Calculated properties

As measured, Li2(IO3)2(O2) (P21/c) has a volume of 14.40 Å³/atom (diffraction). When Li$_{2}$(IO$_{3}$)$_{2}$(O$_{2}$) (P1) is calculated with DFT (r2SCAN), the volume is 15.3 Å³ per atom.